Calculated properties

α-W₂C (P3̄m1) was studied in r2SCAN meta-GGA, where its formation energy equals 0.07 eV per atom. When it is measured, the formation enthalpy is -26.4 kJ/mol (298 K).
antifluorite Li2Se (Fm-3m) (at 6 GPa) was studied in r²SCAN+D4, where its mean electron effective mass equals 0.35 electron masses.
Within DFT (PBEsol), MgO (Fm3̄m) (sheared by +3% between the [110] and [001] axes) is found to have a longitudinal speed of sound in a polycrystal of 9.520 km/s, a transverse speed of sound in a polycrystal of 5.907 km/s and an elastic Debye temperature of 919.7 K. Experimentally, unstrained MgO (Fm-3m) has a longitudinal speed of sound of 9.661 km/s and a Debye temperature of 950 K (from elastic constants, approximate value). Experimentally, unstrained MgO (rock salt, Fm-3m) has a transverse speed of sound of 6.04 km/s (293 K, Hill average of single-crystal constants, resonance).
Within DFT (PBEsol), ZrMoN₂ (P4/nmm) is found to have a density of states within about 0.2 eV of the Fermi level of 0.627 states/eV per atom.
TlRb₅O₄ (Cmc2₁) was studied in r2SCAN meta-GGA, where its net magnetic moment equals 0.00 μB per atom.
Co substituting for Mn in MnAl6 (Cmcm) (1 in 4) was studied in DFT (PBEsol), where its density of states within about 0.4 eV of the Fermi level equals 0.316 states/eV per atom.
TcCuO₄ (P4̄3m) was studied in r²SCAN+rVV10, where its formation energy equals -1.27 eV per atom.
Li4GeO3(O2) (C2/m) was studied in r2SCAN meta-GGA, where its density equals 3.69 g/cm³, its energy above competing phases equals 74 meV/atom and its cohesive energy equals 4.30 eV/atom.
Within r²SCAN+D3(BJ), Al₃PAs₂ (I4̄m2) is found to have a hole mass (harmonic mean over directions) of 0.298 m_e.
zinc-blende CdSe (F-43m) (+2.4% biaxial strain in the (001) plane, other dimensions held) was studied in PET-MAD-S 1.6 (machine-learned potential), where its energy relative to the unstrained cell equals 10.03 meV/atom and its mean in-plane stress, positive in tension equals 2.202 GPa.
CuLu (Pm3̄m) was studied in r2SCAN meta-GGA, where its width of the hyperbolic range of photon energy equals 0.00 eV, its chroma C* equals 19, its lightness L* equals 75, its redness a* equals 14, its yellowness b* equals 13 and its least plasma energy over polarisations equals 5.71 eV.
Within HSE06 hybrid DFT, BiAuS2 (R-3m) is found to have a calculated band gap of 0.30 eV.
Within r²SCAN+rVV10, ordered Si₀.₅Ge₀.₅ (Imm2) is found to have a formation energy of 0.13 eV per atom.
Within PET-OMat-S+D3(BJ) (machine-learned potential), BaCu2S2 (I4/mmm) is found to have a volume of 18.4 Å³ per atom. Experimentally, BaCu2S2 (Pnma) has a volume of 19.51 Å³/atom (diffraction).
Within r2SCAN meta-GGA, GaCuO₂ (Pna2₁) is found to have a hole mass in the heaviest direction of 34.13 mₑ, a holes' distance to the next band at their edge of 0.00 eV, an electrons' least distance to the next band, among the states near their edge of 3.19 eV and a holes' least distance to the next band, among the states near their edge of 0.00 eV.
CsCl-type GaCo was studied in AM05, where its calculated band gap equals 0.00 eV.
Within r2SCAN meta-GGA, RhLiS₂ (P3̄m1) is found to have a density of 4.60 g/cm³ and a cohesive energy of 4.20 eV/atom.
CaIrF7 (C2/m) was studied in DFT (PBE), where its density equals 4.33 g/cm³, its energy above competing phases equals 41 meV/atom and its cohesive energy equals 4.20 eV/atom.
KAgSe (P4/nmm) was studied in HSE06 hybrid DFT, where its calculated least direct gap equals 1.40 eV.
Al₂GaAs₂Sb (I4̄m2) was studied in DFT-LDA, where its elastic constant C13 equals 51.02 GPa, its elastic constant C33 equals 103.0 GPa, its elastic constant C44 equals 46.83 GPa, its Poisson's ratio (Hill average) equals 0.269, its Vickers hardness (empirical estimate) equals 5.629 GPa and its longitudinal speed of sound in a polycrystal equals 5.114 km/s.
Tl2Se (P-3m1) was studied in rev-vdW-DF2, where its volume equals 32.7 Å³ per atom.
Al₅GaN₆ (Pm) was studied in PET-OMAD-S (machine-learned potential), where its formation energy equals -1.33 eV per atom.
MoSm₆Te₂ (P6̄2m) was studied in the free ion's multiplets, where its free f ion's effective moment at 300 K equals 1.6 μB.
PtTl₂Cl₄ (P4/mmm) was studied in HSE06 hybrid DFT, where its calculated band gap equals 2.38 eV.